compound	space group	lab value	functional	remark	result
V4WMn5	P4/mmm	-	r²SCAN	may be wrong, to judge by measurements	Curie point T_c 2440 K; magnetic transition temperature from mean-field theory (MFT) 3640 K; θ_CW -6560 K; total magnon bandwidth W_mag 943 meV
ScVSbO6	C2/c	-	r2SCAN+U	-	Curie point T_c 12 K; magnetic transition temperature from mean-field theory (MFT) 21 K; θ_CW 21 K; total magnon bandwidth W_mag 21 meV; D_sw 22 meV Å²; exchange constant A 0.08 pJ/m
AgCrF6	P-1	-	r2SCAN+U	-	Curie point T_c 146 K; magnetic transition temperature from mean-field theory (MFT) 241 K; θ_CW -202 K; total magnon bandwidth W_mag 123 meV; D_sw 389 meV Å²; exchange constant A 1.5 pJ/m
AlCrNbO6	P42nm	-	r2SCAN+U	-	Curie point T_c 22 K; magnetic transition temperature from mean-field theory (MFT) 28 K; θ_CW 28 K; total magnon bandwidth W_mag 13 meV; D_sw 29 meV Å²; exchange constant A 0.26 pJ/m
V3O5F3	Cc	-	r2SCAN+U	-	Curie point T_c 38 K; magnetic transition temperature from mean-field theory (MFT) 180 K; θ_CW 130 K; total magnon bandwidth W_mag 185 meV; D_sw 35 meV Å²; exchange constant A 0.23 pJ/m
Y2ZnCrO6	P-1	-	r2SCAN+U	-	Curie point T_c 16 K; magnetic transition temperature from mean-field theory (MFT) 21 K; θ_CW 21 K; total magnon bandwidth W_mag 9.0 meV; D_sw 23 meV Å²; exchange constant A 0.17 pJ/m
Ba2GdNbO6	I4/m	-	r²SCAN	-	Curie point T_c 0.70 K; magnetic transition temperature from mean-field theory (MFT) 0.89 K; θ_CW 0.89 K; total magnon bandwidth W_mag 0.095 meV; D_sw 0.37 meV Å²; exchange constant A 0.01 pJ/m
cubic Laves phase NbCo2	-	-	r²SCAN	-	Curie point T_c 728 K; magnetic transition temperature from mean-field theory (MFT) 949 K; θ_CW 949 K; total magnon bandwidth W_mag 436 meV
Ti3CrCo2	Cmmm	-	r²SCAN	-	Curie point T_c 544 K; magnetic transition temperature from mean-field theory (MFT) 666 K; θ_CW 665 K
Y3Fe5O12	Ia-3d	Curie temperature = 280 °C (garnet, commercial microwave ferrite G-113); Y3Fe5O12 (amorphous): Curie-Weiss temperature = -523 K (flash evaporated, susceptibility)	r²SCAN	-	Curie point T_c 582 K; magnetic transition temperature from mean-field theory (MFT) 921 K; θ_CW -1040 K; D_sw 833 meV Å²; exchange constant A 7.0 pJ/m
LiCrGe2O6	C2/c	LiCrGe2O6 (P21/c): Curie-Weiss temperature = -6.5 K	r2SCAN+U	-	Curie point T_c 11 K; magnetic transition temperature from mean-field theory (MFT) 22 K; θ_CW 22 K; total magnon bandwidth W_mag 7.1 meV; D_sw 7.8 meV Å²; exchange constant A 0.08 pJ/m
TiNbVAl	F-43m	-	r²SCAN	may be wrong, to judge by measurements	Curie point T_c 2240 K; magnetic transition temperature from mean-field theory (MFT) 2640 K; θ_CW 2640 K; total magnon bandwidth W_mag 828 meV
Ni2RhSe4	Imma	-	r²SCAN	-	Curie point T_c 109 K; magnetic transition temperature from mean-field theory (MFT) 151 K; θ_CW -139 K; total magnon bandwidth W_mag 325 meV
Y5Bi2	C2/c	-	r²SCAN	-	Curie point T_c 206 K; magnetic transition temperature from mean-field theory (MFT) 351 K; θ_CW 351 K; total magnon bandwidth W_mag 263 meV
SrY(BO3)2	R-3	-	r²SCAN	-	Curie point T_c 62 K
Ba2InTiO6	Fm-3m	-	r²SCAN	-	Curie point T_c 141 K; magnetic transition temperature from mean-field theory (MFT) 173 K; θ_CW 173 K; total magnon bandwidth W_mag 782 meV